Q: What does an estimate of Ce³⁺'s light (PBEsol ΔSCF and a learned potential's force constants, scaled to measurement) give for cubic LuNaCs2H6 in Fm-3m, no. 225?
A: The estimated Ce³⁺ 5d→4f emission energy is 2.18 eV.